Task: estimate the r2SCAN result for V<sub>3</sub>Pd<sub>7</sub> in C2/m.
Answer: elastic constant (C44) 107 GPa, elastic constant (C55) 60.7 GPa, elastic constant (C66) 104 GPa, elastic constant (C15) 21.7 GPa, elastic constant (C25) 0.6 GPa and elastic constant (C35) -15.5 GPa

Q: What does vdW-DF give for cubic perovskite caesium calcium hydride?
A: The bulk modulus is 22 GPa.

Q: What does OFR2 give for a neutral Cd antisite on the Hg site (next to 3 S and 1 Te) in ordered Cd<sub>0.5</sub>Hg<sub>0.5</sub>S<sub>0.5</sub>Te<sub>0.5</sub> in R3m (32-atom cell, μ<sub>i</sub> = μ<sub>i</sub>(pure element)) (remark: doubtful: it includes the strain energy of another functional's geometry)?
A: The formation energy is -0.87 eV.

Q: What does r2SCAN give for Y<sub>5</sub>In in Cm?
A: The net magnetic moment is 0.00 μB/atom.

Q: What does SevenNet-l3i5 (machine-learned potential) give for Cs2MgCrH6 in P-3m1?
A: The bulk modulus is 14 GPa.

Task: estimate the rev-vdW-DF2 result for trigonal elemental selenium (ε<sub>biax</sub> = +0.8% in the (11-20) plane).
Answer: volume 25.8 Å³/atom
As measured, unstrained Se (P3121) has a volume of 27.26 Å³/atom (diffraction).

Task: estimate the PBEsol result for ordered Mg<sub>0.5</sub>Cd<sub>0.25</sub>Zn<sub>0.25</sub>Se in P-4m2.
Answer: lowest optical phonon at the zone centre (negative if imaginary) 40.12 cm⁻¹, mean electronic relative permittivity 5.973, long-wavelength refractive index (mean over directions) 2.444 and birefringence (extraordinary less ordinary index) -0.027

Task: estimate the PBEsol result for BaPdAgCd in R3m.
Answer: elastic constant C13 20.37 GPa, elastic constant C33 63.93 GPa, elastic constant C44 13.43 GPa, Drude plasma energy (mean over directions) 4.626 eV, Drude plasma energy (in the basal plane) 5.239 eV and Drude plasma energy (along c) 3.052 eV

Task: estimate the HSE06 result for a neutral Ru antisite on the Se site (site 1 of 4) in Ta<sub>3</sub>RuSe<sub>8</sub> in Cm (calculated in a cell of 24 atoms).
Answer: density of states within about 0.4 eV of the Fermi level 0.379 states/eV per atom

Task: estimate the r2SCAN+SOC result for hole carriers in CaAl<sub>2</sub>As<sub>2</sub>O<sub>7</sub> in R32 (remark: The holes are so heavy that they may hop rather than move in bands, which the calculation assumes).
Answer: highest power factor over relaxation time (300 K) 15 ×10¹⁰ W/(m K² s), highest power factor over relaxation time (600 K) 19 ×10¹⁰ W/(m K² s) and highest power factor over relaxation time (900 K) 21 ×10¹⁰ W/(m K² s)

Q: What does r2SCAN give for Y<sub>4</sub>PdGe<sub>8</sub> in Pmm2?
A: The colour CIELAB (L*) is 77, the colour CIELAB (a*) is 0.00, the colour CIELAB (b*) is 2 and the colour CIELAB (C*) is 2.

Task: estimate the r2SCAN result for Na<sub>3</sub>HgF<sub>7</sub> in Cm.
Answer: nearest neighbours (Hg–F) 2.11 Å and nearest neighbours (Na–F) 2.17 Å

Task: estimate the HSE06 result for RhCo<sub>3</sub>Al<sub>4</sub> in P4/mmm.
Answer: density of states within about 0.2 eV of the Fermi level 0.216 states/eV per atom, shear modulus (Hill average) 140.5 GPa, Young's modulus (Hill average) 343.7 GPa, elastic constant C11 377.9 GPa, elastic constant C12 120.3 GPa and elastic constant C13 121.3 GPa

Task: estimate the r2SCAN result for Ag<sub>2</sub>Au in Immm.
Answer: shear modulus 29.8 GPa, Young's modulus 82.6 GPa, Poisson ratio 0.38, density 13.2 g/cm³, hydrostatic bulk modulus 119 GPa and universal anisotropy index 1.2

Q: What does r2SCAN give for Nd<sub>2</sub>MgNiO<sub>6</sub> in P2<sub>1</sub>/c?
A: The density is 6.96 g/cm³ and the energy above competing phases is -40 meV/atom.

Task: estimate the r2SCAN result for EuGa<sub>2</sub>Si<sub>2</sub>O<sub>8</sub> in P-3 (300 K).
Answer: lattice thermal conductivity within one 100 nm grain (a) 2.3 W/(m K), lattice thermal conductivity within one 100 nm grain (b) 2.3 W/(m K) and lattice thermal conductivity within one 100 nm grain (c) 1.8 W/(m K)

Task: estimate the Eliashberg theory (on r2SCAN's linear response, with PBEsol's spin-orbit correction) result for Hf4NbN4 in I4/m.
Answer: Sommerfeld coefficient γ in r2SCAN, with any correction for spin-orbit coupling 9.93 mJ/(mol K²), superconducting temperature by anisotropic Eliashberg theory in r2SCAN, with any correction for spin-orbit coupling 1.8 K, electron-phonon coupling λ 0.49, superconducting temperature by isotropic Eliashberg theory 1.6 K, London penetration depth without defects in r2SCAN, with any correction for spin-orbit coupling 64 nm and coherence length without defects in r2SCAN, with any correction for spin-orbit coupling 260 nm

Q: What does r2SCAN+rVV10 give for C<sub>2</sub>H<sub>8</sub>N<sub>5</sub>O<sub>3</sub>P in P2<sub>1</sub>/c?
A: The volume is 9.1 Å³/atom.
In the lab, it shows a volume of 9.48 Å³/atom (120 K, diffraction).

Task: estimate the r2SCAN+rVV10 result for amorphous silicon-carbon (47 at.% Si and 53 at.% C, 2.406 g/cc) (remark: a learned potential made the glass; the glass is under strong stress).
Answer: harmonic heat capacity (500 K) 1.04 J/(g K) and harmonic heat capacity (600 K) 1.10 J/(g K)

Q: What does r2SCAN+rVV10 give for TaCrGaC in P-6m2?
A: The density of states within about 0.4 eV of the Fermi level is 0.410 states/eV per atom, the spin polarisation near the Fermi level is 27.36 % and the largest spin moment on one atom is 1.911 μB.

Q: What does r2SCAN+U+rVV10 give for Rb<sub>2</sub>NaTiCl<sub>6</sub> in C2/m?
A: The electron density of states mass is 7.8 m_e, the effective density of conduction states at 300 K is 5.5e+20 per cm³, the distance to the next conduction band of its spin is 0.02 eV, the hole density of states mass is 17 m_e, the effective density of valence states at 300 K is 1.8e+21 per cm³ and the distance to the next valence band of its spin is 1.57 eV.

Task: estimate the r2SCAN+rVV10 result for amorphous Ge45Sb18Se37 (remark: a learned potential made the glass; its conductivities tend to be high).
Answer: Cahill-Pohl minimum thermal conductivity at 300 K 0.38 W/(m K), Cahill-Pohl minimum thermal conductivity at high temperature 0.39 W/(m K), longitudinal speed of sound 2.96 km/s and transverse speed of sound 1.66 km/s

Task: estimate the DD-RSH-CAM result for Li at the Zn position in ordered Mg<sub>0.75</sub>Zn<sub>0.25</sub>O in P-43m (remark: further charges may be stable).
Answer: transition level above valence band (0/-1) 2.93 eV and transition level below conduction band (0/-1) 3.56 eV

Task: estimate the r2SCAN+U result for VHP<sub>2</sub>O<sub>7</sub> in P2<sub>1</sub>.
Answer: theoretical least direct gap 1.55 eV